DFT results

## AlBN₂ (space group R3m)
PBEsol results
lattice constant a: 2.847 Å
lattice constant c: 14.01 Å
density: 3.333 g/cm³
mean distance to the nearest neighbour: 1.642 Å
shortest distance from B to its first shell of neighbours: 1.519 Å
longest distance from B to its first shell of neighbours: 1.519 Å

## ordered Ge₀.₄Si₀.₆ (space group Imma), (010)-plane biaxial strain: +2%
r²SCAN results
lattice constant a: 3.987 Å
lattice constant b: 3.880 Å
lattice constant c: 28.11 Å
density: 3.506 g/cm³
mean distance to the nearest neighbour: 2.401 Å
shortest distance from Si to its first shell of neighbours: 2.375 Å

## B1 CdO
HSE06 results
lattice constant a: 4.706 Å
measured: a = 4.695 Å (NaCl type, slightly oxygen-deficient, about CdO0.995)

## ordered Hf₀.₇₅Ti₀.₂₅Ir (space group Imm2), (100)-plane biaxial strain: -0.5%
r²SCAN results
lattice constant a: 6.071 Å
lattice constant b: 6.991 Å
lattice constant c: 6.272 Å
density: 16.87 g/cm³
mean distance to the nearest neighbour: 2.711 Å
shortest distance from Hf to its first shell of neighbours: 2.734 Å

## D03-ordered Fe₃Al
r2SCAN0 results
lattice constant a: 5.896 Å
measured: a = 5.78 Å (face-centred cubic)

## MgCu2SiS2Se2 (space group Fmm2)
r²SCAN results
lattice constant a: 7.812 Å
lattice constant b: 7.832 Å
lattice constant c: 10.55 Å
density: 4.133 g/cm³
mean distance to the nearest neighbour: 2.263 Å
shortest distance from S to its first shell of neighbours: 2.160 Å

## monoclinic WP₂, Sb substitutional on P (6-fold site), 1 out of 24
r²SCAN results
lattice constant a: 8.550 Å
lattice constant b: 3.209 Å
lattice constant c: 7.499 Å
mean distance from the doped site to its 6 nearest neighbours: 2.648 Å
change in volume per atom: 1.954 %

## TaWB2 (space group C2)
r²SCAN results
lattice constant a: 3.228 Å
lattice constant b: 8.543 Å
lattice constant c: 3.120 Å
density: 14.91 g/cm³
mean distance to the nearest neighbour: 2.116 Å
mean distance from W to its 7 nearest neighbours: 2.385 Å

## Sc₂InAlN₄ (space group P4mm)
r²SCAN results
lattice constant a: 3.166 Å
lattice constant c: 8.827 Å

## HfRh₆Ga (space group P4/mmm)
r²SCAN results
lattice constant a: 5.485 Å
lattice constant c: 3.838 Å

## Sc5GeS4 (space group I4/m)
r²SCAN results
lattice constant a: 8.354 Å
lattice constant c: 5.265 Å
density: 3.847 g/cm³
mean distance to the nearest neighbour: 2.630 Å
shortest distance between two atoms: 2.630 Å

## CdZnSeTe (space group P3m1)
r²SCAN results
lattice constant a: 4.307 Å
lattice constant c: 21.45 Å
density: 5.555 g/cm³
mean distance to the nearest neighbour: 2.591 Å

## HfSnSi₂O₈ (space group I4̄m2)
PBEsol results
lattice constant a: 6.541 Å
lattice constant c: 6.014 Å
density: 6.213 g/cm³
mean distance to the nearest neighbour: 1.713 Å

## chalcopyrite ZnSnAs2 (space group I-42d), -1.6% uniaxial strain along [001]
HSE06 results
lattice constant a: 5.916 Å
lattice constant c: 11.60 Å
density: 5.462 g/cm³
mean distance to the nearest neighbour: 2.514 Å
shortest distance from As to its first shell of neighbours: 2.481 Å
longest distance from As to its first shell of neighbours: 2.613 Å
measured: unstrained ZnSnAs2 (I-42d): a = 5.852 Å; unstrained ZnSnAs2 (chalcopyrite, I-42d): density = 5.53 g/cm³ (pycnometric)

## Zr₂N₂Te (space group P6₃/mmc)
r²SCAN results
lattice constant a: 3.705 Å
lattice constant c: 14.08 Å
density: 6.706 g/cm³
mean distance to the nearest neighbour: 2.348 Å
shortest distance from N to its first shell of neighbours: 2.160 Å
longest distance from N to its first shell of neighbours: 2.176 Å

## HfTiPt₃Ni₃ (space group Fmmm)
r²SCAN results
lattice constant a: 7.570 Å
lattice constant b: 7.707 Å
lattice constant c: 15.22 Å
density: 14.78 g/cm³
mean distance to the nearest neighbour: 2.635 Å
shortest distance from Ni to its first shell of neighbours: 2.623 Å

## Li₂MnSnSe₄ (space group I4̄), (001)-plane biaxial strain: -1.5%
HSE06 results
lattice constant a: 5.880 Å
lattice constant c: 11.76 Å
density: 4.111 g/cm³
mean distance to the nearest neighbour: 2.539 Å
shortest distance from Mn to its first shell of neighbours: 2.554 Å
longest distance from Mn to its first shell of neighbours: 2.554 Å
measured: unstrained Li2MnSnSe4 (orthorhombic): density = 4.126 g/cm³ (calculated from X-ray cell)

## CuZr (space group Cm), uniaxially strained by -1.5% along [001]
r²SCAN results
lattice constant a: 6.598 Å
lattice constant b: 8.269 Å
lattice constant c: 5.194 Å
density: 7.418 g/cm³
mean distance to the nearest neighbour: 2.628 Å
shortest distance from Zr to its first shell of neighbours: 2.638 Å
measured: unstrained CuZr (amorphous, metallic glass): density = 7.33 g/cm³

## Mg₃Ga (space group Pmmn)
r²SCAN results
lattice constant a: 4.814 Å
lattice constant b: 6.070 Å
lattice constant c: 5.508 Å

## MgSiP2 (space group Cm)
HSE06 results
lattice constant a: 12.70 Å
lattice constant b: 3.773 Å
lattice constant c: 7.041 Å
density: 2.272 g/cm³
mean distance to the nearest neighbour: 2.287 Å
β of the conventional cell: 97.76 °
measured: MgSiP2 (chalcopyrite, I-42d): density = 2.296 g/cm³ (X-ray)

## B2 NiTi, at 16 GPa
r²SCAN results
lattice constant a: 2.912 Å
density: 7.165 g/cm³
mean distance to the nearest neighbour: 2.522 Å
shortest distance from Ti to its first shell of neighbours: 2.522 Å
longest distance from Ti to its first shell of neighbours: 2.522 Å
change in volume: -7.544 %
measured: NiTi (CsCl type, Pm-3m) at ambient pressure: a = 3.02 Å; NiTi (austenite, Pm-3m) at ambient pressure: density = 6.45 g/cm³

## MnFe₂Al (space group I4/mmm), Ni substitutional on Al, 1 out of 8
PBEsol results
lattice constant a: 3.950 Å
lattice constant c: 5.593 Å
mean distance from the doped site to its 8 nearest neighbours: 2.398 Å
change in volume per atom: -0.382 %

## Fe₅Co (space group P3̄m1), Zn substitutional on Co, doped with 12.5% zinc
r²SCAN results
lattice constant a: 2.526 Å
lattice constant c: 26.05 Å
change in volume per atom: 21.47 %

## MgSc₄PtCu₂ (space group R3̄m)
r²SCAN results
lattice constant a: 4.695 Å
lattice constant c: 23.29 Å

## tetragonal CsPb2Br5 (space group I4/mcm)
r²SCAN results
lattice constant a: 8.529 Å
lattice constant c: 15.548 Å
measured: a = 8.493, c = 15.179 Å (layered tetragonal, single crystal, 300 K, single-crystal XRD)

## L11 PtCu
r²SCAN results
lattice constant a: 2.717 Å
lattice constant c: 12.81 Å
density: 15.73 g/cm³
mean distance to the nearest neighbour: 2.649 Å
shortest distance from Pt to its first shell of neighbours: 2.649 Å
longest distance from Pt to its first shell of neighbours: 2.717 Å
measured: a = 2.7, c = 12.9 Å (L1_1 (rhombohedral, ordered)); PtCu (hongshiite, R-3m): density = 15.63 g/cm³

## Ar (space group Im-3m), at 2 GPa
HSE06+D3 results
lattice constant a: 3.969 Å
density: 2.122 g/cm³
mean distance to the nearest neighbour: 3.437 Å
shortest distance from Ar to another atom: 3.437 Å
measured: Ar (solid, Fm-3m) at ambient pressure: density = 1.77 g/cm³ (solid)

## IrSi3 (space group P63mc)
MS2 results
lattice constant a: 4.734 Å
lattice constant c: 6.267 Å
measured: a = 4.35, c = 6.63 Å (hexagonal)

## AgS₂ (space group P2/c)
r²SCAN results
lattice constant a: 8.124 Å
lattice constant b: 4.146 Å
lattice constant c: 8.763 Å

## cubic Laves phase YAl₂
HSE06 results
lattice constant a: 7.860 Å
measured: a = 7.864 Å (X-ray diffraction)

## SeCl₄ (space group C2/c)
LDA results
lattice constant a: 15.760 Å
lattice constant b: 9.648 Å
lattice constant c: 14.186 Å
cell angle β: 116.79 degrees

## In6NPAs4 (space group C2), Cd substituting for In (site 3 of 3), 1 in 24
r²SCAN results
lattice constant a: 5.904 Å
lattice constant b: 17.52 Å
lattice constant c: 5.887 Å
mean distance from the doped site to its nearest neighbour: 2.276 Å
change in volume per atom: -0.125 %